Calculations on LaBiTe3 (R3m, no. 160) with optB86b-vdW yield a mass per unit volume of 6.65 g/cm³. With DFT-r2SCAN, we obtain for LaAuZn2In (I-4m2, no. 119) an average volume per atom of 21.4 A^3/atom. Calculations on LiLa2SbO6 (P21/c) with DFT-r2SCAN yield an average volume per atom of 12.9 A^3/atom. In the lab, it shows a volume of 12.81 Å³/atom (diffraction). Calculations on K3BiAs6Se12 (P-3, no. 147) with r²SCAN+rVV10 yield an elastic stiffness constant C15 of 0.8 GPa. Calculations on Mg2Pd2In (R-3m, no. 166) with DFT-r2SCAN yield a ⟨q_Bader⟩(Mg) of 1.55 e, a ⟨q_Bader⟩(Pd) of -1.51 e and a ⟨q_Bader⟩(In) of -0.07 e. With r²SCAN+U, we obtain for a random alloy of Ni0.875Cu0.125O (Fm-3m, no. 225) an alloy formation energy relative to the end members of 9.5 meV per atom, a regular-solution interaction parameter of 0.175 eV per shared site, a net spin magnetic moment per atom of 0.00 μB per atom, a mass per unit volume of 6.80 g/cm³ and a volume in excess of the Vegard's law prediction of 0.2 %. With DFT-r2SCAN, we obtain for Ti5Sn3Se (P6_3/mcm, no. 193) a total DOS at the Fermi energy calculated with SOC of 0.55 per eV per atom. With DFT-HSE06, we obtain for Ba3ZrTi2O9 (Amm2, no. 38) a calculated VBM–CBM gap of 3.57 eV. Calculations on LaRhGa (C2/m, no. 12) with DFT (LDA) yield a calculated VBM–CBM gap of 0.00 eV. With r²SCAN with HSE06 band edges, we obtain for V_{Mg} in Mg4TiN4 (P-1, no. 2) (Wyckoff 2i, x = 0.24, y = 0.98, z = 0.09, growth conditions giving the defect its lowest formation energy) a formation energy at the VBM for charge state +3 of 3.25 eV, a formation energy at the VBM for charge state 0 of 4.77 eV, a formation energy at the VBM for charge state -1 of 5.69 eV and a formation energy at the VBM for charge state -2 of 6.83 eV. With r²SCAN+rVV10, we obtain for the (0001) surface of dicesium cerium hexachloride (P-3m1, no. 164) (Cs termination above 3 Cl, from the bulk band edges) a VBM depth below vacuum of 7.22 eV. With r²SCAN+rVV10, we obtain for Nb2PtSe2S4 (C2/m, no. 12) a root-mean-square displacement of selenium atoms along a at 298 K of 0.099 Å, a b-axis RMS displacement of Se at 298 K of 0.081 Å, a root-mean-square displacement of selenium along the c axis at 298 K of 0.094 Å, a root-mean-square displacement of sulfur atoms along a at 298 K of 0.096 Å, a b-axis RMS displacement of S at 298 K of 0.089 Å and a root-mean-square displacement of sulfur along the c axis at 298 K of 0.090 Å. With DFT-r2SCAN, we obtain for Mg2Ni2Al (C2/c, no. 15) an electronic density of states at the Fermi level N(EF) of 0.33 per eV per atom. Calculations on K2GaAsI6 (R3, no. 146) with r²SCAN+rVV10 yield a calculated VBM–CBM gap of 0.24 eV. With DFT-r2SCAN, we obtain for MgAs2Se4 (C2/m, no. 12) an average Bader volume of Mg of 6.3 Å^3, an average Bader volume of As of 17.4 Å^3 and an average Bader volume of Se of 31.1 Å^3. Calculations on Bi2Se3 (C2/m) with r²SCAN shifted to the HSE06 gap + spin-orbit coupling yield an index of refraction at 589 nm along a principal axis tilted 41° from a of 4.24, a refractive index along the b axis at 589 nm of 4.85 and a n at 589 nm along the indicatrix axis 47° from the crystallographic c axis of 4.67.